DFT results

r2SCAN meta-GGA run on monoclinic SnPbGeTe₃ (Cc) finished: B_0 = 29 GPa
r2SCAN meta-GGA run on FeRu4ZnGa2 (P4/mmm) finished: B_0 = 226 GPa
r2SCAN+U run on monoclinic Ti₃WO₉ (C2) finished: B_0 = 168 GPa
r2SCAN meta-GGA run on tetragonal ordered Sr₀.₇₅Ca₀.₂₅ (P4/mmm) finished: B_0 = 13 GPa
SevenNet-0 (machine-learned potential) run on orthorhombic Nb₂V₂CrMoAl₂ (Pmn2₁), 2 + 2 superlattice finished: B_0 = 191 GPa
r2SCAN meta-GGA run on rhombohedral In₂Ti₆Si₂O(PO₄)₁₂ (R3̄) finished: B_0 = 79 GPa
DFT (PBEsol) run on trigonal LiCa₂Ni₃H₉ (P3̄m1) finished: B_0 = 101 GPa
r2SCAN+U run on γ-Ti₃O₅ finished: B_0 = 191 GPa
r2SCAN meta-GGA run on Zr5Zn (P4/mmm) finished: B_0 = 93 GPa
r2SCAN meta-GGA run on rhombohedral Co₃Al₄ (R3̄m) finished: B_0 = 134 GPa
r2SCAN meta-GGA run on monoclinic Rb₂HgF₅ (C2/c) finished: B_0 = 30 GPa
r2SCAN+rVV10 run on rhombohedral Sr₃La₃ScTe₈ (R3̄m) finished: B_0 = 41 GPa
r2SCAN+rVV10 run on Be2TeSe (P-4m2) finished: B_0 = 69 GPa
r2SCAN meta-GGA run on Lu2W3O12 (R-3c) finished: B_0 = 52 GPa
r2SCAN0 run on CaMgSiO₄ olivine finished: B_0 = 116 GPa [experiment: bulk modulus = 113 GPa (monticellite, single crystal, pressure derivative assumed 4, static compression XRD)]
r2SCAN+rVV10 run on tetragonal Y₄CSb₂ (I4/mmm) finished: B_0 = 75 GPa
r2SCAN meta-GGA run on chalcopyrite In₀.₅Ga₀.₅P finished: B_0 = 77 GPa
r2SCAN meta-GGA run on monoclinic Hf₄RhPd₃ (Pm) finished: B_0 = 157 GPa
r2SCAN meta-GGA run on KDy(SO4)2·H2O (P21/c) finished: B_0 = 42 GPa
SevenNet-0 (machine-learned potential) run on rhombohedral BaOsF₆ (R3̄m) finished: B_0 = 48 GPa
r2SCAN meta-GGA run on orthorhombic Cu₂MnS₃ (Fdd2) finished: B_0 = 77 GPa
r2SCAN meta-GGA run on monoclinic Co(IO₃)₂ (P2₁) finished: B_0 = 38 GPa [experiment: bulk modulus = 29.8 GPa (powder, high-pressure X-ray diffraction)]
r2SCAN meta-GGA run on rhombohedral LuCuO₂ (R3̄m) finished: B_0 = 136 GPa
r2SCAN+rVV10 run on inverse perovskite Ba₃SiO finished: B_0 = 43 GPa
DFT (PBEsol) run on Sc4GaC2Sb (P-6m2) finished: B_0 = 100 GPa
r2SCAN meta-GGA run on double perovskite La2CuIrO6 (P-1) finished: B_0 = 150 GPa
PET-OMat-S (machine-learned potential) run on Cd3HgZn2Te6 (P3m1) finished: B_0 = 36 GPa
r2SCAN meta-GGA run on beta-Ti3Au (Pm-3n) finished: B_0 = 145 GPa
DFT (PBEsol) run on rhombohedral HgB₂SnO₆ (R3̄) finished: B_0 = 139 GPa
r2SCAN meta-GGA run on tetragonal Ti₂NbCo (P4/mmm) finished: B_0 = 149 GPa
r2SCAN meta-GGA run on tetragonal UNi₂P₂ (I4/mmm) finished: B_0 = 134 GPa
r2SCAN+U+rVV10 run on orthorhombic In₂V₂O₇ (Pnma) finished: B_0 = 218 GPa